Calculated properties

monoclinic C8H10N4O2 in P21/c by HSE06 -> theoretical minimum direct band gap 3.56 eV, theoretical band gap with SOC 3.43 eV
rhombohedral PdCrF6 in R-3 by HSE06 -> theoretical minimum direct band gap 2.42 eV
monoclinic PuBr2Cl4 in C2/m by HSE06 -> theoretical minimum direct band gap 1.10 eV
monoclinic LiAgZn2F6 in C2/c by HSE06 -> theoretical minimum direct band gap 4.01 eV, theoretical band gap with SOC 3.88 eV, theoretical lowest direct energy gap with spin–orbit effects 3.92 eV
orthorhombic BPSe4 in I222 by HSE06 -> theoretical minimum direct band gap 1.88 eV, theoretical band gap with SOC 1.82 eV
triclinic Gd3NCl6 in P-1 by r2SCAN -> theoretical minimum direct band gap 3.39 eV
tetragonal AgMg2InTe4 in I-42m by HSE06 -> theoretical minimum direct band gap 2.03 eV, theoretical band gap with SOC 1.77 eV, theoretical density 4.77 g/cm3, E_hull (compound itself excluded from the hull) 5 meV atom⁻¹
monoclinic RbAgScCl6 in C2 by HSE06 -> theoretical minimum direct band gap 1.82 eV
cubic bismuth ruthenate in Fd-3m by HSE06 -> theoretical minimum direct band gap 1.01 eV
rhombohedral strontium selenide in R3m by HSE06 -> theoretical minimum direct band gap 3.53 eV, theoretical band gap with SOC 3.12 eV [measured: SrSe (NaCl type, Fm-3m): smallest direct gap = 4.47 eV (single crystal, 2 K, direct gap at X point), band gap = 3.81 eV (single crystal, 2 K, indirect, X conduction band to Gamma valence band)]
monoclinic CaNp2Cl8 in C2/m by HSE06 -> theoretical minimum direct band gap 3.54 eV
rhombohedral ordered Hg0.5Cd0.5Te0.5S0.5 in R3m by HSE06+D3 -> theoretical minimum direct band gap 0.37 eV, theoretical density 6.80 g/cm3, E_hull (compound itself excluded from the hull) 82 meV atom⁻¹
tetragonal SiAs4Se8 in P-4 by HSE06 -> theoretical minimum direct band gap 2.03 eV
GaV4S8 in F-43m by HSE06+D3 -> theoretical minimum direct band gap 1.26 eV [measured: band gap = 0.26 eV (cubic lacunar spinel, single crystal, 300 K, infrared reflectivity)]
monoclinic KCu3F8 in C2/m by r2SCAN -> theoretical minimum direct band gap 0.48 eV
monoclinic CrVS4 in C2 by HSE06 -> theoretical minimum direct band gap 0.96 eV